Calculated properties

compound & space group & method & result & measured \\
\hline
rhombohedral K$_{3}$Na$_{3}$PbI$_{8}$ & R$\bar{3}$m & r2SCAN+rVV10 & computed least direct gap 3.80 eV; computed band gap with spin-orbit coupling 2.92 eV & - \\
alpha-bismuth triborate & C2 & HSE & computed least direct gap 5.85 eV; computed band gap with spin-orbit coupling 4.86 eV; computed least direct gap with spin-orbit coupling 5.14 eV & band gap 4.55 eV (single crystal) \\
ilmenite-type magnesium metagermanate & - & HSE & computed least direct gap 6.15 eV; density 4.97 g/cm³; energy above competing phases 14 meV/atom & density 4.97 g/cm³ (ilmenite); MgGeO3 (Pbca): optical gap 5.68 eV (polycrystal, 295 K, diffuse reflectance) \\
Zn2SiSe4 & I-4 & HSE & computed least direct gap 2.77 eV; density 4.78 g/cm³ & - \\
monoclinic Rb$_{2}$K$_{3}$InBr$_{6}$ & C2/m & HSE & computed least direct gap 4.11 eV; computed band gap with spin-orbit coupling 4.02 eV & - \\
RhI2Cl & C2/m & HSE & computed least direct gap 2.13 eV; computed band gap with spin-orbit coupling 1.80 eV; computed least direct gap with spin-orbit coupling 2.11 eV & - \\
rhombohedral Na$_{2}$CdNiCl$_{6}$ & R3 & HSE & computed least direct gap 4.26 eV & - \\
monoclinic Tl$_{3}$Ce$_{2}$NpS$_{6}$ & C2/m & HSE & computed least direct gap 2.45 eV & - \\